orthorhombic O5 S1 Si1 in I212121 by HSE06 → volume per atom 17.1 A^3/atom
Li3CuMn4O12 in Imm2 by r²SCAN → volume per atom 9.1 A^3/atom
tetragonal Bi1 Na1 in P4/mmm by LDA → volume per atom 26.6 A^3/atom
orthorhombic As1 Ca1 Fe2 N1 in Cmcm by PBEsol → volume per atom 12.9 A^3/atom
β-NiGa by r²SCAN → volume per atom 11.9 A^3/atom [observed: volume 12.09 Å³/atom (diffraction)]
trigonal Al1 As1 In1 P1 in P3m1, (0001) plane strained biaxially by -0.75% by AM05 → volume per atom 23.9 A^3/atom
tetragonal ordered Ga0.5Al0.5N in P4/mmm by PBEsol+D3 → volume per atom 8.9 A^3/atom
triclinic Cl3 Mo1 Nb1 O4 in P1 by r²SCAN+D4 → volume per atom 20.3 A^3/atom
trigonal C2 Ta3 W1 in P3m1 by r²SCAN → volume per atom 13.4 A^3/atom
cubic Cs2 Se1 in Fm-3m by HSE06 → volume per atom 50.2 A^3/atom
hexagonal Al1 Ni1 Sc1 in P-62m by r²SCAN → volume per atom 15.7 A^3/atom
tetragonal Fe1 S4 Tl2 V1 in P4222 by r²SCAN → volume per atom 24.5 A^3/atom